Computed values

According to r2SCAN with hybrid band edges, an amorphous Si₀.₆Zr₀.₄O₂/InAlAs₂ gate stack (remark: a learned potential made the glass; this method failed its lab check) has a conduction band offset ΔE_c (positive if lower in InAlAs₂) of 2.456 eV and a valence band offset ΔE_v (positive if lower in Si₀.₆Zr₀.₄O₂) of 3.929 eV. At the r2SCAN+rVV10 level, hexagonal BN(0001) on a CuInS₂(110) substrate, lattice match 2 shows a work of interfacial separation of 0.269 J/m2, a shortest film–substrate distance of 3.27 angstrom and an interfacial dipole of -0.240 eV. At the PBEsol level, C6 Co1 Cs2 N6 Na1 in Fm3̄m, cubic (+3.6% biaxial strain in the (001) plane, other dimensions held) shows a computed direct band gap of 4.375 eV. According to rVV10, Ir1 Se4 Sn1 in P2/m, monoclinic has a DOS near E_F (about ±0.2 eV) of 0.454 states/eV per atom. At the r2SCAN level, cubic perovskite CsHgF₃ shows a maximum phonon wavenumber of 443 cm⁻¹, a highest LO phonon frequency at Γ of 412 cm⁻¹, an average phonon frequency of 137 cm⁻¹, a Debye temperature from the mean phonon frequency of 264 K, a largest phonon band gap of 19 cm⁻¹ and a vibrational energy at 0 K of 25.6 meV per atom. Experimentally, Sb2Te2Se (R-3m) has a = 4.188, c = 29.937 Å (302 K, diffraction). At the rVV10 level, tetradymite-type Sb₂Te₂Se shows an a-axis length of 4.302 angstrom and a c of 30.469 angstrom. According to r2SCAN with HSE06 band edges, a crystalline Ta₃TiN₄ gate on amorphous ZrO₂, interfacial oxygen 2 nm⁻² (remark: a learned potential made the glass; doubtful) has a Schottky barrier Φ_p of 4.087 eV. At the HSE06 level, Bi2 F7 O2 in C2/m, monoclinic shows a size of the largest magnetic moment inside any oxygen atomic sphere of 0.52 μ_B. At the HISS level, Al2 Mn1 V1 in F4̄3m, cubic (remark: doubtful) shows a harmonic mean of the directional hole effective masses of 0.374 mₑ. At the PBEsol level, ordered In₀.₅Ga₀.₅N in P3m1, trigonal (at 3 GPa) shows a lowest Γ-point phonon frequency excluding acoustic modes (imaginary reported as negative) of 102.7 cm⁻¹, an average lattice thermal conductivity at room temperature of 86.19 W m⁻¹ K⁻¹, an in-plane (⊥ c) lattice thermal conductivity at room temperature of 93.41 W m⁻¹ K⁻¹, a lattice thermal conductivity parallel to c (300 K) of 71.73 W m⁻¹ K⁻¹ and a κ_l,avg (300 K, no isotope scattering) of 90.64 W m⁻¹ K⁻¹. At the r2SCAN+U level, triple perovskite barium nickel niobate (at 600 K) shows a median mean free path (MFP) of heat-conducting phonons of 14 nm, a median phonon group velocity (heat-carrying modes) of 2.9 km/s and a median relaxation time τ of the heat carriers of 4.7 ps. At the r2SCAN level, K1 Li2 S6 Sc3 in C2/m, monoclinic shows a conduction-band effective mass along b of 0.48 mₑ, an effective electron mass along c* of 0.77 mₑ and an electron effective mass along the a axis of 1.5 mₑ.